[PET-OMat-S+D3(BJ) (machine-learned potential)] Sn2Pt2S7Se (space group Cm): B_0 = 38 GPa
[r2SCAN] Gd2CBr (space group #194): B_0 = 72 GPa
[PBEsol] In2BP2As (space group I-4m2): B_0 = 80 GPa
[PBEsol] CuAu-I Ga0.5Al0.5As, uniaxially strained by -1.2% along [001]: B_0 = 72 GPa
[r2SCAN] SnIrEuGe (space group #36): B_0 = 75 GPa
[r2SCAN+rVV10] RbPb (space group I41/acd), no spin: B_0 = 13 GPa
[PBE] cubic perovskite CoMgH3: B_0 = 121 GPa
[r2SCAN] VTa3N4 (space group P-6m2): B_0 = 351 GPa
[PBEsol] SiGe (space group P-3m1), +2.4% uniaxial strain along [0001]: B_0 = 74 GPa
[r2SCAN] ZnCuPt (space group #107): B_0 = 179 GPa
[r2SCAN] Ta2Hf3N4 (space group #166), spin-restricted: B_0 = 282 GPa
[r2SCAN] PtRhSi (space group #62), spin-restricted: B_0 = 233 GPa
[SevenNet-0 (machine-learned potential)] Al2IrTi (space group #119): B_0 = 171 GPa
[PET-OMAD-S (machine-learned potential)] Ag3NiMg4Sb4 (space group #215): B_0 = 67 GPa
[PBEsol] NiCuAl2 (space group P4/mmm): B_0 = 153 GPa
[PET-OMAD-S (machine-learned potential)] WGeC2 (space group P3m1): B_0 = 201 GPa
[r2SCAN+rVV10] Rb4PdC16Br6 (space group Cm): B_0 = 54 GPa
[PBEsol] AlB2-type TiB2 (space group P6/mmm): B_0 = 265 GPa; vs expt.: bulk modulus = 240 GPa (hexagonal, from single-crystal elastic constants)
[r2SCAN] ordered Cd0.5Zn0.5CO3 (space group #148): B_0 = 121 GPa
[r2SCAN] InAlTeO6 (space group P42nm): B_0 = 204 GPa
[r2SCAN+rVV10] Ag3Pr2CsTe5 (space group #63): B_0 = 36 GPa
[r2SCAN] Ag4Sc (space group #87): B_0 = 103 GPa
[PBE] GaPd3 (space group #62): B_0 = 151 GPa
[r2SCAN] V3Ge2Si4 (space group #139): B_0 = 170 GPa
[rev-vdW-DF2] graphite (carbon) (space group #194): B_0 = 160 GPa; vs expt.: bulk modulus = 33 GPa (graphite, 298 K)
[r2SCAN] Sn3Pd2Sb (space group #115): B_0 = 89 GPa
[r2SCAN] ZnAuY2 (space group #123), spin-restricted: B_0 = 78 GPa
[PET-OMAD-S (machine-learned potential)] gamma''-NbNi3 (space group I4/mmm): B_0 = 211 GPa
[PBEsol] zinc-blende CdSe (space group F-43m), -0.8% uniaxial strain along [001]: B_0 = 52 GPa; vs expt.: unstrained CdSe (wurtzite, P63mc): bulk modulus = 53 GPa
[PBEsol] rock salt magnesium monosulfide (space group #225): B_0 = 79 GPa; vs expt.: bulk modulus = 78.9 GPa
[PBEsol] Li2AgSn (space group F-43m): B_0 = 56 GPa
[r2SCAN] ZnIr4Gd (space group #65): B_0 = 208 GPa